First-principles data

ZrAgIn (P-6m2) / r2SCAN meta-GGA / energy above the convex hull: 42 meV/atom / cohesive energy (E_coh): 3.90 eV atom⁻¹ / N(EF): 0.29 per eV per atom / band-structure Sommerfeld coefficient γ_band: 2.01 mJ/(mol K²) / crystal density: 8.42 g cm⁻³
CuPdRhSe4 (Imma) / r2SCAN meta-GGA / energy above the convex hull: 0.0 meV/atom / cohesive energy (E_coh): 3.77 eV atom⁻¹ / N(EF): 0.32 per eV per atom / band-structure Sommerfeld coefficient γ_band: 5.18 mJ/(mol K²) / crystal density: 6.98 g cm⁻³
CoNiZn₂ (P4/mmm, #123) / r2SCAN meta-GGA / energy above the convex hull: 79 meV/atom / cohesive energy (E_coh): 3.17 eV atom⁻¹ / N(EF): 0.38 per eV per atom / band-structure Sommerfeld coefficient γ_band: 3.56 mJ/(mol K²) / crystal density: 8.79 g cm⁻³
Ge₄Na₃Pt₄ (I4̄3m, #217) / r2SCAN meta-GGA / energy above the convex hull: 0.0 meV/atom / cohesive energy (E_coh): 4.31 eV atom⁻¹ / N(EF): 0.26 per eV per atom / band-structure Sommerfeld coefficient γ_band: 6.8 mJ/(mol K²) / crystal density: 8.51 g cm⁻³ / heat of formation with spin-orbit effects included: -0.522 eV atom⁻¹
Al₇Ga₄Y₃ (C2/m, #12) / r2SCAN meta-GGA / energy above the convex hull: 12 meV/atom / cohesive energy (E_coh): 3.94 eV atom⁻¹ / N(EF): 0.28 per eV per atom / band-structure Sommerfeld coefficient γ_band: 9.2 mJ/(mol K²) / crystal density: 4.65 g cm⁻³
AlGa₆Mg (P4/mmm, #123) / r2SCAN meta-GGA / energy above the convex hull: 106 meV/atom / cohesive energy (E_coh): 2.75 eV atom⁻¹ / N(EF): 0.35 per eV per atom / band-structure Sommerfeld coefficient γ_band: 6.64 mJ/(mol K²) / crystal density: 5.57 g cm⁻³
In₃RuY₁₀ (P6₃/mmc, #194) / r2SCAN meta-GGA / energy above the convex hull: 4 meV/atom / cohesive energy (E_coh): 4.32 eV atom⁻¹ / N(EF): 0.77 per eV per atom / band-structure Sommerfeld coefficient γ_band: 25.3 mJ/(mol K²) / crystal density: 5.48 g cm⁻³
Ba₃O₉Sb₂Y (P3̄m1, #164) / r2SCAN meta-GGA / energy above the convex hull: 62 meV/atom / cohesive energy (E_coh): 5.39 eV atom⁻¹ / N(EF): 0.09 per eV per atom / band-structure Sommerfeld coefficient γ_band: 3.3 mJ/(mol K²) / crystal density: 6.51 g cm⁻³ / heat of formation with spin-orbit effects included: -2.657 eV atom⁻¹
Ag₅Ca₄Sn₃ (Cm, #8) / r2SCAN meta-GGA / energy above the convex hull: 14 meV/atom / cohesive energy (E_coh): 3.19 eV atom⁻¹ / N(EF): 0.31 per eV per atom / band-structure Sommerfeld coefficient γ_band: 8.8 mJ/(mol K²) / crystal density: 6.00 g cm⁻³ / heat of formation with spin-orbit effects included: -0.483 eV atom⁻¹
Ag₂NiO₂ (C2/m, #12) / r2SCAN meta-GGA / energy above the convex hull: 34 meV/atom / cohesive energy (E_coh): 3.82 eV atom⁻¹ / N(EF): 0.32 per eV per atom / band-structure Sommerfeld coefficient γ_band: 3.80 mJ/(mol K²) / crystal density: 8.53 g cm⁻³; vs expt.: Sommerfeld coefficient = 18.8 mJ/(mol K²) (below 11 K, by heat-relaxation calorimetry, on a powder)
Al₂Ir₂MnTi₂Zn (P4̄m2, #115) / r2SCAN meta-GGA / energy above the convex hull: 5 meV/atom / cohesive energy (E_coh): 5.18 eV atom⁻¹ / N(EF): 0.31 per eV per atom / band-structure Sommerfeld coefficient γ_band: 5.92 mJ/(mol K²) / crystal density: 9.83 g cm⁻³ / heat of formation with spin-orbit effects included: -0.742 eV atom⁻¹
Cu₉Ga₂La₃ (Immm, #71) / r2SCAN meta-GGA / energy above the convex hull: 70 meV/atom / cohesive energy (E_coh): 3.97 eV atom⁻¹ / N(EF): 0.51 per eV per atom / band-structure Sommerfeld coefficient γ_band: 16.9 mJ/(mol K²) / crystal density: 7.71 g cm⁻³
CeN₂Y (R3̄m, #166) / r2SCAN meta-GGA / energy above the convex hull: 14 meV/atom / cohesive energy (E_coh): 6.23 eV atom⁻¹ / N(EF): 0.52 per eV per atom / band-structure Sommerfeld coefficient γ_band: 4.88 mJ/(mol K²) / crystal density: 6.87 g cm⁻³
AuCa₂Ga₁₂ (P4/mmm, #123) / r2SCAN meta-GGA / energy above the convex hull: 12 meV/atom / cohesive energy (E_coh): 3.10 eV atom⁻¹ / N(EF): 0.17 per eV per atom / band-structure Sommerfeld coefficient γ_band: 6.1 mJ/(mol K²) / crystal density: 6.28 g cm⁻³ / heat of formation with spin-orbit effects included: -0.327 eV atom⁻¹
BaMg₃ (Fm3̄m, #225) / r2SCAN meta-GGA / energy above the convex hull: 82 meV/atom / cohesive energy (E_coh): 1.80 eV atom⁻¹ / N(EF): 0.62 per eV per atom / band-structure Sommerfeld coefficient γ_band: 5.84 mJ/(mol K²) / crystal density: 2.86 g cm⁻³
Cu₂NiS₃ (Cc, #9) / r2SCAN meta-GGA / energy above the convex hull: 22 meV/atom / cohesive energy (E_coh): 3.89 eV atom⁻¹ / N(EF): 0.63 per eV per atom / band-structure Sommerfeld coefficient γ_band: 8.94 mJ/(mol K²) / crystal density: 4.61 g cm⁻³